Simulation summary

| Crystal | Space group | Case | Functional | Remark | Result | experiment |
|---|---|---|---|---|---|---|
| ScRhGe | P-62m, no. 189 | (10-10) surface, Sc-terminated, with Ge beneath | DFT (r2SCAN) | - | outer atoms move out from slab middle (Sc) -0.17 Å | - |
| IrPt<sub>2</sub> | I4/mmm, no. 139 | Ir-193 Moessbauer spectrometry | DFT (r2SCAN) | - | isomer shift against Ir metal (Ir) -0.51 mm/s | - |
| Zr<sub>6</sub>NO | R-3, no. 148 | neutral O monovacancy, 32 atoms/cell | DFT (r2SCAN) | - | mean outward shift of the defect site's first shell of neighbours 0.030 Å; largest shift of a host atom 0.063 Å | - |
| Ba<sub>2</sub>YAlTe<sub>5</sub> | Cmc2<sub>1</sub>, no. 36 | - | r2SCAN+rVV10 | - | gap slope with pressure -114 meV/GPa; theoretical gap slope with log volume 3.63 eV; theoretical least direct gap slope with log volume 1.76 eV; hydrostatic bulk modulus 31.8 GPa | - |
| Rh<sub>6</sub>Al<sub>2</sub>B | Fm-3m, no. 225 | - | DFT (r2SCAN) | - | volume 13.2 Å³/atom | - |
| Cs<sub>2</sub>RbInP<sub>2</sub> | Ibam, no. 72 | In monovacancy | r2SCAN+rVV10 with HSE06 band edges | - | unpaired electrons (charge +3) 0.00; unpaired electrons (charge +2) 1; unpaired electrons (charge +1) 0.00; unpaired electrons (charge -2) 1; unpaired electrons (charge -3) 0.00 | - |
| CeMo<sub>3</sub>(BO<sub>3</sub>)<sub>4</sub> | R32, no. 155 | - | r2SCAN+U | - | electrons per atom (filled shells, Ce 5d) 1.0; band centre from the valence band top (filled shells, Ce 5d) -5.02 eV; electrons per atom (filled shells, Ce 4f) 1.2; band centre from the valence band top (filled shells, Ce 4f) -0.19 eV; electrons per atom (filled shells, Mo 4d) 4.0; band centre from the valence band top (filled shells, Mo 4d) -3.20 eV | - |
| K3La2HoTe6 | C2/m | - | hybrid DFT (HSE06) | 4f levels left out | theoretical least direct gap 2.58 eV; theoretical band gap with spin-orbit coupling 1.88 eV; theoretical least direct gap with spin-orbit coupling 2.45 eV | - |
| cubic ZrN (100)/cubic BAs (110) interface | - | - | r2SCAN+rVV10 with HSE06 band edges | this method failed a lab check: a barrier's change between two metals on one substrate | electron barrier 1.60 eV; hole barrier 0.150 eV | - |
| CuSbS2 | P-1 | Ni substituting for Cu (2-fold site), 1 in 8 | DD-r2SCANH | - | theoretical widest gap near the Fermi level 1.088 eV; theoretical gap between filled and empty levels 1.088 eV; net spin moment of the cell 1 μB; largest spin moment on one atom 0.861 μB | undoped CuSbS2 (Pnma): band gap = 1.4 eV (powder, diffuse reflectance) |
| TaPdAu | Imm2 | - | DFT (r2SCAN) | - | plasma frequency 5.10 eV; rms Fermi velocity 6.20 ×10⁵ m/s; resistivity times mean free path 12.2 ×10⁻¹⁶ Ω m²; lowest plasma frequency 3.16 eV; highest plasma frequency 6.78 eV; resistivity times mean free path along best axis 7.46 ×10⁻¹⁶ Ω m² | - |
| Hg<sub>4</sub>Te<sub>3</sub>S | R3m, no. 160 | - | r2SCAN+rVV10 | - | plasma frequency 0.29 eV; rms Fermi velocity 2.06 ×10⁵ m/s; lowest plasma frequency 0.19 eV; highest plasma frequency 0.33 eV | - |
| tetragonal SrTiO3 | I4/mcm | interstitial O | r2SCAN with HSE06 band edges | further charges may be stable; By its imaginary polar vibration the perfect crystal would distort at 0 K, and these numbers are for the undistorted form | zero phonon line (hole capture at charge -2) 1.77 eV; mean phonon energy (hole capture at charge -2) 43 meV; lower bound on the Huang Rhys factor (hole capture at charge -2) 26.6; classical barrier to nonradiative capture (hole capture at charge -2) 0.09 eV; emission peak if radiative (hole capture at charge -2) 0.63 eV | - |
| Ag<sub>2</sub>Cr<sub>2</sub>GeS<sub>6</sub> | C2/m, no. 12 | - | DFT (r2SCAN) | - | electron density of states mass 3.3 m_e; effective density of conduction states at 300 K 1.5e+20 per cm³; distance to the next conduction band of its spin 0.00 eV; hole mass 1.4 m_e; hole density of states mass 2.6 m_e; effective density of valence states at 300 K 1e+20 per cm³ | - |
| RuRhCdSn | F-43m | - | hybrid DFT (HSE06) | - | formation energy -0.30 eV/atom | - |
| La<sub>2</sub>MgPd<sub>4</sub>P<sub>3</sub> | P-4m2, no. 115 | - | DFT (r2SCAN) | - | states at the Fermi level 0.46 per eV per atom | - |
| Mg<sub>3</sub>MnNi<sub>8</sub> | R3m, no. 160 | - | DFT (r2SCAN) | - | energy of the cheapest swap of two unlike atoms -0.02 eV | - |
| PdZnO2 | R-3m | - | MACE-MPA-0 (machine-learned potential) | - | volume 12.2 Å³/atom | - |
| chalcopyrite AgGaTe<sub>2</sub> | - | gap: HSE06, wavelength: 589, thickness: 500 | an independent-particle absorption spectrum with spin-orbit coupling (r2SCAN, with HSE06's shift) | - | theoretical height of the onset of absorption above the band gap with spin-orbit coupling 0.13 eV; refractive index at 589 nm with spin-orbit coupling 3.77; birefringence at 589 nm with spin-orbit coupling 0.059 | - |
| Ni3CuGe | Cmcm | - | DFT (r2SCAN) | - | interband ε2 (0.5 eV) 69; interband ε2 (0.75 eV) 41; interband ε2 (1 eV) 30; interband ε2 (1.25 eV) 25; interband ε2 (1.5 eV) 21; interband ε2 (2 eV) 16 | - |
| C6H18Cl2N6Pt | P21/c | - | r2SCAN+rVV10 | - | formation energy -0.26 eV/atom | - |
| MgHgSe<sub>2</sub> | Pmn2<sub>1</sub>, no. 31 | hole transport | r2SCAN+SOC | The undoped crystal's own electrons and holes change the coefficient by 10 μV/K or more up to 10¹⁸ per cm³ at 900 K, and the second set's often at heavier doping and lower temperature too. Those values hang on the gap, and on giving electrons and holes the same relaxation time. r2SCAN usually makes a gap too narrow. HSE06 gives these bands a gap of 1.31 eV | highest power factor over relaxation time (300 K) 8.5 ×10¹⁰ W/(m K² s); highest power factor over relaxation time (600 K) 15 ×10¹⁰ W/(m K² s); highest power factor over relaxation time (900 K) 24 ×10¹⁰ W/(m K² s) | - |
| Fe3Ni | Pm-3n | - | DFT (r2SCAN) | - | interband ε2 (0.5 eV) 29; interband ε2 (0.75 eV) 29; interband ε2 (1 eV) 17; interband ε2 (1.25 eV) 27; interband ε2 (1.5 eV) 34; interband ε2 (2 eV) 24 | - |
| CsSn<sub>3</sub>SiB<sub>7</sub>N<sub>7</sub>F<sub>11</sub> | P1, no. 1 | - | hybrid DFT (HSE06) | without LO-TO splitting | highest zone-center phonon frequency 1550 cm-1 | - |